compound, symmetry, system, experimental value, method, result
La5PSe4, I4/mmm, -, -, r2SCAN+rVV10, modulus of rigidity (G) 39.0 GPa; E 99.9 GPa; Poisson ratio 0.28; ρ_calc 6.18 g/cc; B 76.5 GPa; universal anisotropy factor AU 2.3
SrLaAgTe3, Cmcm, -, -, r2SCAN+rVV10 shifted to the HSE06 gap, refractive index along the a axis at 589 nm 3.22; index of refraction along b at a wavelength of 589 nm 3.30; c-axis refractive index at 589 nm 3.18
PtAu3, Pmm2, -, -, PBEsol, electron-phonon mass enhancement parameter λ 0.172; electron MFP at 300 K 22.61 nm
akimotoite (MgSiO3), R-3, -, "MgSiO3 (enstatite (orthorhombic), Pbca): size of the birefringence = 0.009; MgSiO3 (Pbca): electronic permittivity = 2.66 (along c, 60 K, polarised infrared reflectance); MgSiO3 (clinoenstatite): refractive index = 1.66 (at 589 nm, single value)", r2SCAN, electronic contribution to the dielectric constant 3.00; vibrational part of the static dielectric constant 6.25; refractive index (RI) 1.73; birefringence δ 0.029; R (below Eg) 0.072; αe 4.18 Å³ per formula unit
Ca2NiRh4As3, P-4m2, -, -, r2SCAN + SOC, magneto-crystalline anisotropy energy density K_MCA -0.34 MJ/m³; magnetic anisotropy ΔE -0.36 meV per magnetic atom; spin-only magnetisation 0.07 T
CaPdBi2O6, R3, -, -, PBEsol, min. optical phonon freq. at Γ (imag. as negative) 76.90 cm^-1
PtIn6Ga2O8, Fm-3m, at 300 K, -, r2SCAN, cutoff frequency for 50% of the phonon heat transport 52 cm^-1; cutoff frequency for 90% of the phonon heat transport 101 cm^-1
In2PoS2, I41md, -, -, r2SCAN+rVV10 shifted to the HSE06 gap, calculated energy difference ΔE (absorption onset minus band gap) 0.04 eV; direct-transition absorption onset at α = 10 × 10⁴ cm⁻¹ 2.89 eV; absorption coefficient at 589 nm from direct transitions 0.76 per μm; photovoltaic efficiency limit of a 0.5 μm film from direct optical transitions 19.1 %